Calculated properties

Task: estimate the hybrid DFT (HSE06) result for PuS2I2 (space group C2/m).
Answer: calculated band gap Eg 1.34 eV

Q: What does hybrid DFT (HSE06) give for Ba2ZnSnTe5 (space group Cmc21)?
A: The calculated band gap Eg is 0.00 eV.

Task: estimate the DFT (r2SCAN) result for Mn2W2O9 (space group C2/c).
Answer: calculated band gap Eg 0.99 eV

Task: estimate the DFT (r2SCAN) result for CaNi4P2 (space group P42/mnm).
Answer: calculated band gap Eg 0.00 eV

Q: What does hybrid DFT (HSE06) give for 1T-VS2?
A: The calculated band gap Eg is 0.40 eV.

Q: What does BEEF-vdW give for WNb3C4 (space group P-6m2)?
A: The calculated band gap Eg is 0.00 eV.

Q: What does rSCAN give for Mn2CoAl3 (space group P4/mmm)?
A: The calculated band gap Eg is 0.00 eV.

Q: What does vdW-DF give for Sc4MgZnGa2 (space group P4/mmm)?
A: The calculated band gap Eg is 0.00 eV.

Task: estimate the HSE06+D3 result for V2O5 (space group Pnma).
Answer: calculated band gap Eg 2.96 eV
In experiments on V2O5 (orthorhombic, Pmmn), the optical gap is 2.2 eV (single crystal, optical absorption edge).

Q: What does G0W0 with spin-orbit coupling give for In7GaO12 (space group C2/c)?
A: The calculated band gap Eg is 2.95 eV.

Q: What does DFT (r2SCAN) give for BeCr2S4 (space group Fd-3m)?
A: The calculated band gap Eg is 1.55 eV.

Task: estimate the hybrid DFT (HSE06) result for Sr3FeTc2O9 (space group P-3m1).
Answer: calculated band gap Eg 0.00 eV

Q: What does DFT (r2SCAN) give for Sc2NiSi (space group Amm2)?
A: The calculated band gap Eg is 0.00 eV.

Task: estimate the DFT (r2SCAN) result for CaZnAsP (space group C2/m) (remark: without spin-orbit coupling).
Answer: calculated band gap Eg 0.00 eV

Q: What does GW (G0W0@HSE06) give for 1T-SnSe2 (space group P-3m1) (+2.25% uniaxial strain along [1-100], other dimensions held) (remark: doubtful: the step to a band edge, which was taken from another method's bands, may not hold here)?
A: The calculated band gap Eg is 1.46 eV.
When unstrained SnSe2 (CdI2 type (C6), P-3m1) is measured, the band gap is 1.0 eV (indirect).

Task: estimate the DFT (PBEsol) result for La3Cu2Zn (space group P4/mmm).
Answer: calculated band gap Eg 0.00 eV

Task: estimate the hybrid DFT (HSE06) result for PbCdI4 (space group C2/m).
Answer: calculated band gap Eg 2.79 eV

Task: estimate the DFT (r2SCAN) result for PdAu3Bi4 (space group Pmm2).
Answer: calculated band gap Eg 0.00 eV

Task: estimate the r2SCAN+rVV10 result for K6Cl5F (space group C2/m).
Answer: calculated band gap Eg 5.73 eV

Task: estimate the r2SCANh result for paraelectric SbSI.
Answer: calculated band gap Eg 2.43 eV
Measurements on it find a band gap of 1.89 eV (paraelectric orthorhombic Pnma, single crystal, 300 K, optical absorption spectroscopy).

Q: What does hybrid DFT (HSE06) give for C9H10N2O (space group P-1)?
A: The calculated band gap Eg is 3.81 eV.

Q: What does r2SCAN+rVV10 give for RbYAs4O12 (space group C2/c)?
A: The calculated band gap Eg is 3.95 eV.

Task: estimate the hybrid DFT (HSE06) result for Cu3AlSe4 (space group I-42m).
Answer: calculated band gap Eg 0.00 eV

Q: What does hybrid DFT (HSE06) give for Bi3MoO7 (space group C2)?
A: The calculated band gap Eg is 1.97 eV.

Task: estimate the r2SCAN+D3(BJ) result for C3S2 (space group Cmce) (at 0.5 GPa).
Answer: calculated band gap Eg 1.88 eV

Task: estimate the r2SCAN+rVV10 result for Rb3NaSc2Cl9 (space group P-3m1).
Answer: calculated band gap Eg 0.00 eV

Q: What does DFT (r2SCAN) give for RbUO2(NO3)3 (space group R-3c)?
A: The calculated band gap Eg is 3.05 eV.

Task: estimate the hybrid DFT (HSE06) result for Li4BaAs2 (space group R-3m).
Answer: calculated band gap Eg 1.27 eV

Q: What does DFT (r2SCAN) give for ScMoN2 (space group P63/mmc)?
A: The calculated band gap Eg is 0.00 eV.

Q: What does HSE06+D3(BJ) give for Bi2Te2S (space group C2/m)?
A: The calculated band gap Eg is 0.45 eV.
Experiment gives Bi2Te2S (R-3m) a band gap of 0.22 eV (polycrystal, from the Seebeck coefficient against temperature).

Q: What does hybrid DFT (HSE06) give for Ag8SiSe6 (space group Pmn21)?
A: The calculated band gap Eg is 0.97 eV.
As measured, Ag8SiSe6 (β'') has an optical gap of 0.97 eV (295 K, absorption edge).

Q: What does DFT (r2SCAN) give for hexagonal BaAl2O4 (space group P63)?
A: The calculated band gap Eg is 4.76 eV.
In experiments on BaAl2O4 (P63), the optical gap is 6.5 eV (roughly, at 10 K, by ultraviolet excitation spectroscopy, on a powder).